amorphous Ge–Te (29 at.% Ge and 71 at.% Te); r2SCAN+rVV10 (remark: a learned potential made the glass); vibrational entropy at 300 K: 5.74 k_B per atom; zero-point energy: 20.0 meV/atom
intermetallic Ti2PdIn (space group P2_1/m); r²SCAN; energy above hull: 0.0 meV/atom; cohesive energy: 4.41 eV/atom; states at Fermi level: 0.54 per eV per atom; unenhanced Sommerfeld coefficient: 5.08 mJ/(mol K²); density: 7.59 g/cm³
intermetallic MgPt7 (space group Fm-3m); r²SCAN; energy above hull: 0.0 meV/atom; cohesive energy: 5.53 eV/atom; states at Fermi level: 1.14 per eV per atom; unenhanced Sommerfeld coefficient: 21.44 mJ/(mol K²); density: 18.96 g/cm³; formation energy with spin-orbit coupling: -0.337 eV/atom [experiment: formation enthalpy = -211.2 kJ/mol (powder, 298 K, solution calorimetry in liquid tin)]
Sr4Pd4Sn3 (space group C2/c); r²SCAN; energy above hull: 0.0 meV/atom; cohesive energy: 3.84 eV/atom; states at Fermi level: 0.42 per eV per atom; unenhanced Sommerfeld coefficient: 10.9 mJ/(mol K²); density: 6.63 g/cm³; formation energy with spin-orbit coupling: -0.800 eV/atom
Pt3Pd3Ge2Si (space group P-6); PBEsol+DMFT; electronic heat capacity coefficient γ: 3.771 mJ/(mol K²)
BaGe (space group Cmcm); r²SCAN; vibrational entropy (50 K): 15.8 J/(mol K); vibrational entropy (100 K): 40.0 J/(mol K); vibrational entropy (200 K): 71.2 J/(mol K); vibrational entropy (298 K): 90.6 J/(mol K); vibrational entropy (600 K): 125.0 J/(mol K); vibrational entropy (1000 K): 150.4 J/(mol K)
intermetallic VPd9Ag2 (space group P4/mmm); r²SCAN; energy above hull: 26 meV/atom; cohesive energy: 4.07 eV/atom; states at Fermi level: 1.07 per eV per atom; unenhanced Sommerfeld coefficient: 30.4 mJ/(mol K²); density: 11.19 g/cm³
Y2Ir5InB2 (yttrium iridium indium boride) (space group P4/mbm); r²SCAN; energy above hull: 0.0 meV/atom; cohesive energy: 6.62 eV/atom; states at Fermi level: 0.23 per eV per atom; unenhanced Sommerfeld coefficient: 5.4 mJ/(mol K²); density: 14.11 g/cm³; formation energy with spin-orbit coupling: -0.734 eV/atom
gallium dibromide (space group Pnna); r2SCAN+rVV10; vibrational entropy (50 K): 1.44 k_B per atom; vibrational entropy (100 K): 2.89 k_B per atom; vibrational entropy (200 K): 4.70 k_B per atom; vibrational entropy (298 K): 5.85 k_B per atom; vibrational entropy (600 K): 7.90 k_B per atom; vibrational entropy (1000 K): 9.43 k_B per atom
CuAl2S4 (copper aluminum sulfide) (space group Fd-3m); r²SCAN; energy above hull: 47 meV/atom; cohesive energy: 4.23 eV/atom; states at Fermi level: 0.53 per eV per atom; unenhanced Sommerfeld coefficient: 8.68 mJ/(mol K²); density: 3.36 g/cm³
YHfPt (space group Pnma); r²SCAN; energy above hull: 0.0 meV/atom; cohesive energy: 6.36 eV/atom; states at Fermi level: 0.69 per eV per atom; unenhanced Sommerfeld coefficient: 4.89 mJ/(mol K²); density: 11.34 g/cm³; formation energy with spin-orbit coupling: -0.987 eV/atom
ErSi2 (space group Cmcm); r²SCAN; energy above hull: 111 meV/atom; states at Fermi level: 0.41 per eV per atom; unenhanced Sommerfeld coefficient: 2.88 mJ/(mol K²); density: 6.35 g/cm³ [experiment: ErSi2 (P6/mmm): density = 7.257 g/cm³ (X-ray)]
anti-NiAs-type niobium nitride (NbN), P = 10 GPa; PBEsol; entropy at 298.15 K: 29.12 J/(mol K) [experiment: NbN (phase not stated) at ambient pressure: standard entropy = 8.25 cal/(mol K) (298 K)]
BaSr2F6 (barium strontium fluoride) (space group I4/mmm); r²SCAN; vibrational entropy (50 K): 18.9 J/(mol K); vibrational entropy (100 K): 72.9 J/(mol K); vibrational entropy (200 K): 180.9 J/(mol K); vibrational entropy (298 K): 259.2 J/(mol K); vibrational entropy (600 K): 408.6 J/(mol K); vibrational entropy (1000 K): 522.0 J/(mol K)
YPd4GaAl2 (space group R-3m); r²SCAN; energy above hull: 98 meV/atom; cohesive energy: 4.64 eV/atom; states at Fermi level: 0.32 per eV per atom; unenhanced Sommerfeld coefficient: 6.08 mJ/(mol K²); density: 7.89 g/cm³
NbNiIrAl (space group I-4m2); r²SCAN; energy above hull: 56 meV/atom; cohesive energy: 6.07 eV/atom; states at Fermi level: 0.13 per eV per atom; unenhanced Sommerfeld coefficient: 1.24 mJ/(mol K²); density: 10.76 g/cm³; formation energy with spin-orbit coupling: -0.619 eV/atom